{"formula": "orthorhombic MgZnGeO4", "sg": "Imma, no. 74", "xc": "DFT (r2SCAN)", "bulk elastic modulus [GPa]": 186}
{"formula": "Ca4Ag3Au2", "sg": "P-3m1", "xc": "DFT (r2SCAN)", "wavelength of the dip in reflectivity [nm]": 540, "reflectivity at the dip [%]": 60}
{"formula": "alpha′H-Ca2SiO4", "sg": "Pnma, no. 62", "xc": "DFT (r2SCAN)", "mean net atomic charge of Ca from Bader analysis [e]": 1.62, "mean net atomic charge of Si from Bader analysis [e]": 3.30, "mean net atomic charge of O from Bader analysis [e]": -1.63}
{"formula": "VRuPt2", "sg": "P4/mmm", "xc": "DFT (r2SCAN)", "L*": 85, "CIELAB red-green coordinate a*": 2, "b*": -3, "CIELAB chroma C*": 3}
{"formula": "orthorhombic SrMg2Ag3", "sg": "Cmcm, no. 63", "xc": "DFT (r2SCAN)", "N_4d(EF) of Sr in states/(eV·Sr atom)": 0.70, "N_4d(EF) of Ag in states/(eV·Ag atom)": 0.028}
{"formula": "tetragonal BaNd2ZnS5", "sg": "I4/mcm, no. 140", "case": "at 300 K", "xc": "DFT (r2SCAN)", "κ_lat (a axis) [W/m·K]": 1.4, "lattice thermal conductivity along the b axis [W/m·K]": 1.4, "lattice thermal conductivity κl in the c direction [W/m·K]": 1.4}
{"formula": "2H-CuAlO2", "sg": "P63/mmc, no. 194", "case": "-3.6% biaxial strain in the (11-20) plane", "xc": "r2SCAN+D3(BJ)-ATM", "minimum optical phonon frequency ω_min at the Γ point (imaginary modes negative) [cm^-1]": 44.61, "⟨ε∞⟩": 5.332, "mean long-wavelength refractive index": 2.309, "experimental value": "unstrained CuAlO2 (R-3m): electronic permittivity = 3.6 (single crystal, along c, refractive index from interference fringes)"}
{"formula": "orthorhombic Na2SeO4", "sg": "Fddd, no. 70", "xc": "DFT (r2SCAN)", "root-mean-square displacement of Na along one axis at 298 K [Å]": 0.133, "root-mean-square displacement of Se along one axis at 298 K [Å]": 0.097, "root-mean-square displacement of O along one axis at 298 K [Å]": 0.131}